{"formula": "LiBrO3·H2O", "sg": "P1", "xc": "HSE06", "calculated VBM–CBM gap [eV]": 5.29}
{"formula": "Ruddlesden-Popper Sr2TiO4", "xc": "r²SCAN", "calculated VBM–CBM gap [eV]": 2.43, "experiment": "band gap 3.5 eV (powder, UV-Vis against BaSO4)"}
{"formula": "Cd1 K2 O2", "sg": "Pbcn", "xc": "HSE06", "calculated VBM–CBM gap [eV]": 2.78}
{"formula": "As1 Hg1 Zn1", "sg": "F-43m", "xc": "WC", "calculated VBM–CBM gap [eV]": 0.00}